First-principles data

With DFT-r2SCAN, we obtain for AlGaAuNb [No. 47] an electrons per atom (filled shells, Ga 4p) of 2.2, a band centre from the Fermi level (filled shells, Ga 4p) of -4.14 eV, an electrons per atom (filled shells, Al 3p) of 2.1 and a band centre from the Fermi level (filled shells, Al 3p) of -4.35 eV.
With DFT-r2SCAN, we obtain for MgLi4PoO6 [No. 5] a hole mass (at 5° from [101]) of 1.3 m_e, a hole mass (along b) of 3.4 m_e and a hole mass (at 5° from [10−1]) of 6.1 m_e.
Calculations on AlInPt2Ag4 [No. 187] with PET-OMAD-S (machine-learned potential) yield a lowest optical phonon at the zone centre (negative if imaginary) of -29.02 cm⁻¹.
Calculations on the (11-21) surface plane of SnRhY [No. 189] (terminated by 2 Rh, with 2 Y beneath) with DFT-r2SCAN yield a work function of 3.77 eV.
Calculations on GaIn2BAs4 [No. 121] with DFT-HSE06 yield a theoretical band gap of 0.71 eV.
With DFT-r2SCAN, we obtain for La6PdZn [I4/mmm] a states at the Fermi level of 0.95 per eV per atom.
Calculations on Au4Cu3Pd [No. 123] with DFT-r2SCAN yield an electrons per atom (filled shells, Pd 4d) of 9.5, a band centre from the Fermi level (filled shells, Pd 4d) of -2.16 eV, an electrons per atom (filled shells, Cu 3d) of 9.8, a band centre from the Fermi level (filled shells, Cu 3d) of -2.49 eV, an electrons per atom (filled shells, Au 5d) of 9.7 and a band centre from the Fermi level (filled shells, Au 5d) of -4.62 eV.
With PET-OMat-S (machine-learned potential), we obtain for wolframite-type nickel tungsten oxide (at 6 GPa) a volume of 10.8 Å³ per atom. In the lab, NiWO4 (P2/c) at ambient pressure shows a volume of 10.65 Å³/atom (diffraction).
With r²SCAN with HSE06 band edges, we obtain for Sc_{i} in orthorhombic perovskite yttrium orthoscandate (remark: further charges may be stable) a zero phonon line (hole capture at charge +2) of 4.24 eV, a relaxation energy (hole capture at charge +2) of 1.10 eV, a mean phonon energy (hole capture at charge +2) of 55 meV, an emission peak if radiative (hole capture at charge +2) of 3.14 eV and an emission width at 300 K (hole capture at charge +2) of 0.65 eV.
Calculations on Na2RbAs [No. 225] with DFT-r2SCAN yield a mean electron effective mass of 0.12 electron masses.
Calculations on the (110) surface plane of SnRhZrLi [No. 216] (4.5 Å film) with PBEsol+DMFT yield a largest lasting moment of a d shell in the paramagnet of 0.051 μB and a largest instantaneous moment of a d shell of 1.176 μB.
Calculations on La2MnO5 [P21/c] with DFT-HSE06 yield a sizes of the largest moments within atomic spheres (Mn) of 2.56 μB.
Calculations on GaLi3K2O4 [No. 14] with r²SCAN shifted to the HSE06 gap yield a refractive index at long wavelengths of 1.67, an electronic permittivity of 2.79, a refractive index at 589 nm of 1.69, a birefringence at long wavelengths of 0.011, a birefringence at 589 nm of 0.012 and a Abbe number of 46.
With Boltzmann equation in r²SCAN, we obtain for Zn3BeO4 [I-42m] a share of the lattice thermal conductivity that is tunnelling between modes at 300 K by the Boltzmann equation in r2SCAN of 0.90 %, a ratio of the best direction's lattice thermal conductivity to the worst's at 300 K by the Boltzmann equation in r2SCAN of 1.10, a lattice thermal conductivity in its worst direction at 300 K by the Boltzmann equation in r2SCAN of 21.60 W/(m K), a mean width of the phonons, as a share of their frequency, at 300 K by the Boltzmann equation in r2SCAN of 0.90 % and a mean lattice thermal conductivity in r2SCAN at 300 K of 23.0 W/(m K).
Calculations on RhTi2Si2 [No. 12] with DFT-r2SCAN yield an absorption of a small sphere in water (400 to 700 nm) of 15 μm²/μm³ and an absorption of a small sphere in water (700 to 1350 nm) of 4.7 μm²/μm³.
With DFT-r2SCAN, we obtain for Li2CeHfSe4 [P2/m] a resistivity times mean free path along worst axis of 71.3 ×10⁻¹⁶ Ω m² and a spin polarisation of current of 0.0 %.
With DFT-r2SCAN, we obtain for PtPdV2 [No. 65] a unscreened plasma energy of free electrons of 4.34 eV, a least unscreened plasma energy over polarisations of 3.70 eV, a lowest plasmon of 11.32 eV, a sunlight absorbed by an opaque piece of 39 %, a daylight through a 10 nm film of 13 % and a width of hyperbolic range of 0.00 eV.
With DFT-r2SCAN, we obtain for Ir3TiCa2Ge4 [No. 115] a bulk modulus of 127 GPa.
Calculations on chalcopyrite cadmium germanium diarsenide [No. 122] with r²SCAN+rVV10 yield a theoretical band gap of 0.14 eV. In experiments on CdGeAs2 (I-42d), the band gap is 0.53 eV (chalcopyrite, 298 K).
With DFT-r2SCAN, we obtain for Ni2EuSiP [No. 107] a mean Bader charge (Eu) of 1.37 e, a mean Bader charge (Ni) of -0.24 e, a mean Bader charge (Si) of 0.08 e and a mean Bader charge (P) of -0.98 e.
Calculations on Al2AuAgCa [No. 44] with DFT-r2SCAN yield a nearest neighbours (Au–Al) of 2.49 Å, a nearest neighbours (Ag–Al) of 2.55 Å and a nearest neighbours (Ca–Au) of 3.16 Å.
Calculations on V2TaSiC4 [No. 156] (+2% biaxial strain in the (10-10) plane) with DFT-HSE06 yield a volume of 11.9 Å³ per atom.
With DFT-r2SCAN, we obtain for IrMo3 [No. 223] an elastic constant (C11) of 538 GPa, an elastic constant (C12) of 180 GPa and an elastic constant (C44) of 88.7 GPa.
Calculations on Pb2Mg2NaCs3 [No. 6] with DFT-HSE06 yield a theoretical band gap of 0.22 eV.